Calculated properties

BaSrOTe (space group P4/mmm) by PBE (remark: doubtful) -> hole effective mass (harmonic mean over directions) 1.008 mₑ
WGdO3N (space group Cc, No. 9) by r2SCAN+rVV10 -> volume 12.8 A^3/atom
Na4O6 (space group I-4m2, No. 119) by r2SCAN -> volume 13.1 A^3/atom
Pb2Pd3Ba (space group P6/mmm, No. 191), non-spin-polarized by r2SCAN -> ρ_calc 10.02 g/cm3, cohesive energy of the solid 3.79 eV atom⁻¹, total DOS at the Fermi energy 0.49 per eV per atom
BaNa4AsP (space group R3m, No. 160) by HSE06 -> calculated minimum direct band gap 1.45 eV
Ti3Co5B2 (space group P4/mbm) by PBEsol+DMFT at 600 K with a fixed double counting -> share of the density of states projected onto magnetic ions at the poorer gap edge in dynamical mean-field theory (0 if there is no gap or a wide band sets it) 0.0 %
β-ZnCePO by r2SCAN+rVV10 -> ρ_calc 5.91 g/cm3, decomposition energy ΔEd (compound minus competing phases) -77 meV atom⁻¹, cohesive energy of the solid 5.16 eV atom⁻¹
LT-zirconium molybdate by r2SCAN -> volume 18.1 A^3/atom [measured: volume = 17.87 Å³/atom (diffraction)]
Mn5Ni6Cu4Sb5 (space group I-4) by r2SCAN -> maximum local moment m_max 3.91 μ_B, magnetization 0.88 T, magnitude of the spin polarisation P at the Fermi energy 2 %, energy advantage of parallel spin alignment over the best alternative arrangement 36 meV per magnetic atom
diyttrium carbide (Y2C) (space group R-3m, No. 166), at 1.5 GPa by PBEsol -> ab-plane electron-phonon resistivity at room temperature 39.63 uOhm cm, phonon resistivity ρph parallel to c at room temperature 95.32 uOhm cm, e-ph coupling constant 0.290, mean free path le of conduction electrons at room temperature 3.997 nm [measured: Y2C (R-3m) at ambient pressure: resistivity = 217 μΩ cm (polycrystal, 300 K)]
Zn3Cu2Li6O8 (space group Pmm2, No. 25) by r2SCAN -> volume 9.9 A^3/atom
SiGe (space group P-6m2), -3.6% biaxial strain in the (10-10) plane, other dimensions held by r2SCAN -> average nearest-neighbour interatomic distance 2.318 Å, minimum distance from Si to its nearest neighbors 2.299 Å, first-shell Si bond distance (max.) 2.357 Å
Al6ScLi (space group Fm-3m, No. 225) by PET-OMAD-S (machine-learned potential) -> bulk modulus B0 72 GPa
AlNaSe2 (space group I4/mcm, No. 140) by HSE06 -> calculated band gap 3.21 eV
ordered WSe0.5Te1.5 (space group P3m1, No. 156), +3.6% biaxial strain parallel to (0001) by optB88-vdW (remark: doubtful: the gap is so narrow that the bands may be crossed or inverted) -> calculated band gap 0.14 eV
NbZrHf2O8 (space group P-4m2, No. 115) by MACE-MPA-0 (machine-learned potential) (remark: without LO-TO splitting) -> ω_max(Γ) 656 1/cm